With GGA-PBEsol, we obtain for cubic Zr₁₂MnAu₃ (space group Fm3̄) an average volume per atom of 20 Å³ per atom.
With r²SCAN, we obtain for MgCdSi2Sb4 (space group I-4) an average volume per atom of 30 Å³ per atom.
Calculations on orthorhombic La₂Pd₄Ga₃ (space group Cmce) with r²SCAN yield an average volume per atom of 19 Å³ per atom.
Calculations on rhombohedral NaNbN₂ (space group R3̄m) with r²SCAN yield an average volume per atom of 12 Å³ per atom.
Calculations on monoclinic MgNiGe₃As₄ (space group P2₁) with r²SCAN+rVV10 yield an average volume per atom of 21 Å³ per atom.
Calculations on Ag2TiTe3 (space group C2/m) with r²SCAN+rVV10 yield an average volume per atom of 26 Å³ per atom.
With BEEF-vdW, we obtain for monoclinic Zr₄Ta₂Si₅ (space group C2/m) an average volume per atom of 20 Å³ per atom.
With r²SCAN, we obtain for tetragonal Ta₄MoC₄ (space group I4/m) an average volume per atom of 12 Å³ per atom.
With r²SCAN+rVV10, we obtain for hexagonal Y₆PdBi₂ (space group P6̄2m) an average volume per atom of 28 Å³ per atom.
With r²SCAN, we obtain for monoclinic FrNp₂F₈ (space group C2/m) an average volume per atom of 17 Å³ per atom.
Calculations on monoclinic Ca₃Pd₂As₄ (space group C2/m) with r²SCAN yield an average volume per atom of 22 Å³ per atom.
With r²SCAN, we obtain for KGeTaO5 (space group C2/c) an average volume per atom of 14 Å³ per atom. When KGeTaO5 (Pna21) is measured, the volume is 15.31 Å³/atom (diffraction).